DFT results

Compound  Symmetry  Case  Functional  Result  experimental value
C12H11NO2  P-1  -  DFT-HSE06  computed least direct gap 3.41 eV; computed band gap with spin-orbit coupling 3.28 eV  -
LaBiO₄ (lanthanum bismuth oxide)  -  film, in (001) orientation,, approximately 10 Å thick, indexed in the ordered unit cell, with S on the outermost O sites  vdW-DF-cx  ionization potential 5.9 eV  -
Y2FeC  C2/m  -  DFT-r2SCAN  volume 20 Å³/atom  -
henmilite Ca₂Cu[B(OH)₄]₂(OH)₄  No. 2  -  DFT-r2SCAN  elastic constant (C44) 29.9 GPa; elastic constant (C55) 27.5 GPa; elastic constant (C66) 25.0 GPa; elastic constant (C14) -10.0 GPa; elastic constant (C15) -1.7 GPa; elastic constant (C16) -1.7 GPa  -
orthorhombic TiTa₃Si₂ (titanium tantalum silicide)  No. 65  (112) face  DFT-PBEsol  surface energy 2.8 J/m2  -
tetragonal CsNa₄CuO₂Se  No. 123  -  DFT (LDA)  hole mass (harmonic mean over directions) 0.506 m_e  -
CaGeO₃ wollastonite  No. 2  biaxial ε∥ = +1.6%, (001) plane  DFT-PBEsol  volume 15 Å³/atom  unstrained CaGeO3 (P-1): volume = 14.31 Å³/atom (diffraction)
cubic Cr₆PdPtN₂ (chromium palladium platinum nitride)  No. 225  -  DFT-HSE06  bulk modulus 286 GPa  -
tetragonal Pd-Zn compound Pd₂Zn₅  No. 127  -  DFT-r2SCAN  interband ε2 (0.5 eV) 43; interband ε2 (0.75 eV) 22; interband ε2 (1 eV) 19; interband ε2 (1.25 eV) 12; interband ε2 (1.5 eV) 9.2; interband ε2 (2 eV) 10  -
monoclinic Tl₂UBr₂Cl₄  No. 12  -  r2SCAN+U  effective density of valence states at 300 K 3.4e+20 per cm³; distance to the next valence band of its spin 0.01 eV; distance to the valence top of the other spin 0.96 eV  -
rhombohedral MgCd₄Se₅ (magnesium cadmium selenide)  No. 160  (01-120) face, MgCd₄Se₅ termination above MgCd₄Se₅, from the bulk band edges  r2SCAN+rVV10  surface ionization energy 6.0 eV  -
Cd3Zn2S4Te  Imm2  -  SevenNet-l3i5 (machine-learned potential)  elastic Debye temperature 221.0 K  -
Cs2Cr4O13  P21/c  -  DFT-r2SCAN  formation energy -1.9 eV/atom  -
monoclinic BiAlTe₃ (bismuth aluminum telluride)  No. 11  -  r2SCAN+rVV10  hole mass (along b) 0.25 m_e; hole mass (at 3° from a) 3.2 m_e; hole mass (at 3° from the normal to the ab plane) 8.7 m_e  -
cubic Zr₃InN (zirconium indium nitride)  No. 221  -  MACE-MPA-0 (machine-learned potential)  shear modulus (Hill average) 70.03 GPa; Young's modulus (Hill average) 179.7 GPa; elastic constant C11 228.8 GPa; elastic constant C12 92.72 GPa; elastic constant C44 71.38 GPa; Poisson's ratio (Hill average) 0.283  -
monoclinic C₁₀H₁₃ClO₂  No. 4  -  r2SCAN+rVV10  distance to the next valence band 0.00 eV  -
monoclinic BaGa₂GeO₆  No. 15  -  r2SCAN shifted to the HSE06 gap  refractive index at 589 nm (perpendicular to the bc plane) 1.73; refractive index at 589 nm (along b) 1.73; refractive index at 589 nm (along c) 1.82  -
Ba3Mg4Ga4  Immm  -  DFT-r2SCAN  volume 30 Å³/atom  -
RuNF2  P2/m  -  r2SCAN+rVV10  formation energy -1.3 eV/atom  -
monoclinic Ba₂SnTe₂S₂  No. 11  for T = 300 K  r2SCAN+rVV10  lattice thermal conductivity 0.77 W/(m K); isotopically pure lattice thermal conductivity 0.78 W/(m K); lattice thermal conductivity in 100 nm grains 0.62 W/(m K); lattice thermal diffusivity 0.64 mm²/s; isochoric heat capacity 1.19 MJ/(m³ K); heat capacity weighted anharmonic linewidth percent of frequency 3.2  -
pyrochlore Gd₂Sn₂O₇  -  -  DFT-PBEsol  electronic permittivity 4.66; ionic permittivity 14.7; refractive index 2.16; birefringence 0.000; reflectance below the gap 0.134; electronic polarisability 18.7 Å³ per formula unit  -
bridgmanite (MgSiO3)  Pnma  -  DFT-r2SCAN  bulk modulus 259 GPa  bulk modulus = 264 GPa (Brillouin scattering)
orthorhombic Mn-Pt-Ni compound Mn₂PtNi₉  No. 65  neutral Pt antisite on the Ni site (PtNi) (site 4 of 4), 24-atom simulation cell  TM  density of states within about 0.4 eV of the Fermi level 1.061 states/eV per atom; spin polarisation near the Fermi level -28.91 %; net spin moment of the cell 25.79 μB; largest spin moment on one atom 3.430 μB  -
tetragonal NdZnAsO  No. 129  for T = 600 K  DFT-r2SCAN  lattice thermal conductivity 3.0 W/(m K); isotopically pure lattice thermal conductivity 3.0 W/(m K); lattice thermal conductivity in 100 nm grains 2.4 W/(m K); lattice thermal diffusivity 1.4 mm²/s; isochoric heat capacity 2.18 MJ/(m³ K); heat capacity weighted anharmonic linewidth percent of frequency 4.3  -
trigonal LiBaPO₄  No. 159  for T = 300 K  DFT-r2SCAN  lattice thermal conductivity (a) 0.77 W/(m K); lattice thermal conductivity (b) 0.77 W/(m K); lattice thermal conductivity (c) 1.2 W/(m K)  -
MgMn2Se3  Immm  -  r2SCAN shifted to the HSE06 gap  refractive index at 589 nm (along a) 2.91; refractive index at 589 nm (along b) 2.92; refractive index at 589 nm (along c) 2.87  -
tetragonal Y-In-Ga compound Y₅In₄Ga  No. 123  -  DFT-r2SCAN  electrons per atom (filled shells, Y 4d) 2.1; band centre from the Fermi level (filled shells, Y 4d) -2.09 eV; electrons per atom (filled shells, In 5s) 1.2; band centre from the Fermi level (filled shells, In 5s) -5.94 eV; electrons per atom (filled shells, In 5p) 2.2; band centre from the Fermi level (filled shells, In 5p) -2.27 eV  -
SrIrSb  C2/m  -  r2SCAN+rVV10  field gradient Vzz (Sr) -5.98 ×10²¹ V/m²; field gradient's asymmetry (Sr) 0.18; quadrupole coupling size (Sr) 44.1 MHz; highest NQR line (Sr) 7.33 MHz; field gradient Vzz (Sb) 23.4 ×10²¹ V/m²; field gradient's asymmetry (Sb) 0.28  -
Rh2CuSb  I4/mmm  -  DFT-r2SCAN  nearest neighbours (Rh–Cu) 2.68 Å; nearest neighbours (Rh–Sb) 2.68 Å  -
monoclinic V-Rh-Pt compound VRh₂Pt₆  No. 12  -  r2SCAN + SOC  orbital moments (spins along b, V) 0.029 μB  -
tetragonal spinel Mn₂TiO₄  -  -  r2SCAN+U  effective density of valence states at 300 K 8.2e+19 per cm³; distance to the next valence band of its spin 0.00 eV; distance to the valence top of the other spin 0.72 eV  -
Ta(110)–Ti₂N(111) interface  -  -  r2SCAN+rVV10  work of separation 4.06 J/m²; work of adhesion (at most twice the metal's surface energy) 4.06 J/m²; contact angle 65.1 degrees; spacing 1.16 Å  -